First-principles data

| formula | symmetry | case | method | result | experimental value |
|---|---|---|---|---|---|
| Ba$_{3}$Te$_{2}$Se | Immm | mobile electrons | r²SCAN with spin–orbit coupling | maximum PF/τ at room temperature 10 ×10¹⁰ W/(m K² s); maximum PF/τ at 600 K 27 ×10¹⁰ W/(m K² s); maximum PF/τ at 900 K 47 ×10¹⁰ W/(m K² s) | - |
| NaLaTiO$_{4}$ | P4/nmm | (100) slab, slab thickness = 5.6 Å | hybrid DFT (HSE06) | surface energy γ 0.98 J m-2 | - |
| beta-GaSe | P6$_{3}$/mmc | - | PBEsol+D3(BJ) | volume 23.0 Å³ per atom | volume 24.24 Å³/atom (diffraction) |
| Ti$_{2}$Rh$_{2}$Au | P4/mbm | - | DFT (r2SCAN) | density of electronic states at ε$_{F}$ 0.66 per eV per atom | - |
| norsethite BaMg(CO$_{3}$)$_{2}$ | R-3m | (0001) slab, top layer half a plane of Ba, then CO$_{3}$ | DFT (r2SCAN) | tensile surface stress τ averaged over in-plane directions -0.9 N/m | - |
| CaAu$_{3}$Ga | Pa-3 | (100) slab, top layer Au, then CaGa | DFT (r2SCAN) | vertical relaxation of surface gold (negative towards the centre of the slab) -0.20 angstrom | - |
| FrLiMnS$_{2}$ | I-4m2 | - | r²SCAN+rVV10 | VB1–VB2 splitting in the spin channel of the VBM 0.53 eV | - |
| Sr$_{2}$Pb$_{3}$ | P4/mbm | - | DFT (r2SCAN) | color coordinate L* 79; a* -2; yellowness (b*) 8; CIELAB chroma C* 8 | - |
| LiNpSn2Br8 | P2/m | - | r²SCAN+rVV10 | nearest-neighbour Li–Br distance 2.72 angstrom; nearest-neighbour Sn–Br distance 2.85 angstrom; nearest-neighbour Np–Br distance 2.88 angstrom | - |
| RbCrP$_{2}$SeS$_{6}$ | C2 | - | r²SCAN+rVV10 | electron effective mass m* 4.90 m₀ | - |
| α-ThSiO$_{4}$(100)/cubic ZrO$_{2}$(111) | - | - | r²SCAN+rVV10 | work of separation (WoS) 1.59 J m-2; minimum interfacial distance 2.10 angstrom; interface dipole (ID) 0.26 eV | - |
| CrSb2 | Pnnm | - | optB86b-vdW | speed of sound for longitudinal waves 4.39 km/s; transverse sound speed c$_{T}$ 2.59 km/s; Θ$_{D}$ 299 K | Debye temperature 281 K (orthorhombic marcasite, single crystal, calorimetric, heat capacity) |